TaNi2 [Fd-3m, #227] | OFR2 | V/N: 12.5 Å3/atom; vs lab value: TaNi2 (I4/mmm): volume = 13.11 Å³/atom (diffraction)
FeCoPt [I4mm, #107] | PBEsol | V/N: 12.4 Å3/atom
TeSe3O8 [Ama2] | PET-OMat-S+D3(BJ) (machine-learned potential) | V/N: 15.3 Å3/atom
MnCoN2 [P-4m2, #115], 2 + 2 superlattice | r2SCAN | V/N: 9.4 Å3/atom